Computed values

Q: What does r2SCAN meta-GGA give for yttrium monoxide (YO) (Fddd, no. 70)?
A: The shear modulus is 39.5 GPa, the Young's modulus is 101 GPa, the Poisson ratio is 0.28, the density is 4.30 g/cm³, the hydrostatic bulk modulus is 67.9 GPa and the universal anisotropy index is 0.83.

Q: What does PBEsol+DMFT give for the point defect V_Nb[0] in Fe2Nb (Fd-3m, no. 227) (calculated in a cell of 24 atoms)?
A: The largest lasting moment of a d shell in the paramagnet is 1.061 μB and the largest instantaneous moment of a d shell is 2.095 μB.

Q: What does r2SCAN meta-GGA give for the (100) facet of GeRhSc (Pnma, no. 62)?
A: The surface energy is 1.82 J/m².

Q: What does HSE06 hybrid DFT give for the (111) facet of mawsonite Cu6Fe2S8Sn (Cu4FeS4 termination above Cu2FeSnS4, from the bulk band edges)?
A: The surface electron affinity is 4.92 eV.

Task: estimate the r2SCAN meta-GGA result for amorphous W60B20N20 (remark: a learned potential made the glass; not converged).
Answer: thermopower at 300 K -5.7 μV/K

Task: estimate the r2SCAN meta-GGA result for the 193Ir Mössbauer effect in CrIrNiW (Pmmm, no. 47).
Answer: isomer shift against Ir metal (Ir) 1.47 mm/s

Task: estimate the AM05 result for BeS5Zn4 (I-4m2, no. 119) (under biaxial strain of +2.4% in the (001) plane).
Answer: volume 18.7 Å³ per atom

Task: estimate the r²SCAN+rVV10 result for Br6CdRbTb (P-31c, no. 163) (remark: 4f levels left out).
Answer: energy above hull 36 meV/atom and density 4.25 g/cm³

Task: estimate the r2SCAN meta-GGA result for Ba2Sn3Ge2 (C2/m).
Answer: mean interband ε2 from 800 to 2500 nm 24

Q: What does r²SCAN+U give for alpha-PbO2-type manganese difluoride?
A: The volume is 12.9 Å³ per atom.
Measurements on MnF2 (P42/mnm) find a volume of 13.10 Å³/atom (diffraction).

Task: estimate the r²SCAN+rVV10 result for RbMnNpS4 (P21/m).
Answer: field gradient Vzz (Rb) 2.94 ×10²¹ V/m², field gradient's asymmetry (Rb) 0.38, quadrupole coupling size (Rb) 9.49 MHz, highest NQR line (Rb) 4.85 MHz, field gradient Vzz (Mn) 5.19 ×10²¹ V/m² and field gradient's asymmetry (Mn) 0.61

Task: estimate the r2SCAN meta-GGA result for Y2Ru3Ga (R-3m).
Answer: electrons per atom (filled shells, Ga 4p) 2.3 and band centre from the Fermi level (filled shells, Ga 4p) -3.08 eV

Task: estimate the GAM result for KLi2RbSe2 (P4mm, no. 99) (remark: doubtful).
Answer: hole mass (harmonic mean over directions) 1.078 m_e

Q: What does WC give for Ga2Se2Te (I41md, no. 109)?
A: The energy of formation is -0.47 eV per atom.

Task: estimate the r2SCAN meta-GGA result for GeMn2 (P-62m, no. 189).
Answer: log moment slope with log volume 0.53 and hydrostatic bulk modulus 125 GPa

Q: What does r2SCAN meta-GGA give for Ge2NbNi4 (P42/mnm, no. 136)?
A: The resistivity times mean free path along worst axis is 19.7 ×10⁻¹⁶ Ω m².

Task: estimate the r²SCAN+U result for B2K2O6U (R-3m, no. 166).
Answer: site moments (U) 1.68 μB

Q: What does r2SCAN meta-GGA give for Hf2RuSi2 (Immm, no. 71)?
A: The mean Bader basin volume (Hf) is 14.1 Å³, the mean Bader basin volume (Ru) is 20.2 Å³ and the mean Bader basin volume (Si) is 16.3 Å³.

Q: What does r²SCAN+DMFT at 600 K with U = 6.9 eV and a fixed double counting, paramagnetic give for NiPd3Cu2 (P-3m1) (u: 6.9, double counting: fixed, bands: r2scan, kelvin: 600)?
A: The paramagnet's gap by DMFT is 0.0 eV, the paramagnet's largest lasting local moment along one axis by DMFT is 0.80 μB and the largest instantaneous local moment along one axis by DMFT is 1.04 μB.

Task: estimate the r2SCAN meta-GGA result for NaUO2(AsO4) (P-1).
Answer: energy of formation -2.41 eV per atom

Q: What does r²SCAN+rVV10 give for CeCs2PmSe4 (P2/m, no. 10) (remark: 4f levels left out)?
A: The energy above hull is 0.0 meV/atom, the density is 5.24 g/cm³ and the net moment without the 4f moments of Pm is 0.00 μB per formula unit.

Task: estimate the r²SCAN+rVV10 result for Ce2LaNa3Se6 (C2/m, no. 12).
Answer: theoretical least direct gap 0.99 eV

Task: estimate the r²SCAN with HSE06 band edges result for a vanadium substitutional on Zn in S4Y2Zn (Pnma, no. 62) (defect formation energy minimized over growth conditions) (remark: further charges may be stable).
Answer: formation energy with Fermi level at valence band top (charge -3) 11.56 eV

Task: estimate the PET-OMat-S (machine-learned potential) result for CrMo7W (Fmm2, no. 42).
Answer: energy of formation 0.03 eV per atom

Q: What does r²SCAN+rVV10 give for 2H-MoTe2 (P63/mmc) (at 300 K)?
A: The cubic forces at classical thermal displacements percent of harmonic is 13, the four phonon percent of heat carrying phonons scattering is 3 and the tunnelling percent of conductivity is 0.00.

Task: estimate the r2SCAN meta-GGA result for CuLaNi (P-6m2, no. 187).
Answer: interband ε2 (0.5 eV) 51, interband ε2 (0.75 eV) 43, interband ε2 (1 eV) 31, interband ε2 (1.25 eV) 29, interband ε2 (1.5 eV) 30 and interband ε2 (2 eV) 22

Q: What does r2SCAN meta-GGA give for NiPt3 (R-3m, no. 166)?
A: The interband ε2 (0.5 eV) is 101, the interband ε2 (0.75 eV) is 76, the interband ε2 (1 eV) is 61, the interband ε2 (1.25 eV) is 39, the interband ε2 (1.5 eV) is 27 and the interband ε2 (2 eV) is 21.

Task: estimate the rev-vdW-DF2 result for S4Sn2Te2V (Cm, no. 8).
Answer: density of states within about 0.2 eV of the Fermi level 0.414 states/eV per atom

Q: What does DFT-LDA give for AgAl6In2Zn (Amm2, no. 38)?
A: The theoretical band gap is 0.00 eV.

Task: estimate the r²SCAN+SOC result for mobile holes (h⁺) in GeIn4S4 (Pa-3, no. 205).
Answer: Seebeck coefficient at 900 K (doping 1e+18 per cm³) 702 μV/K, Seebeck coefficient at 900 K (doping 1e+19 per cm³) 504 μV/K, Seebeck coefficient at 900 K (doping 1e+20 per cm³) 307 μV/K and Seebeck coefficient at 900 K (doping 1e+21 per cm³) 119 μV/K

Q: What does r2SCAN meta-GGA give for Ba2O6PaY (Fm-3m, no. 225)?
A: The energy of formation is -3.61 eV per atom.

Task: estimate the mBEEF result for Be2MgS2Se2Zn (P2, no. 3) (remark: doubtful: the cell isn't fully relaxed).
Answer: volume 19.1 Å³ per atom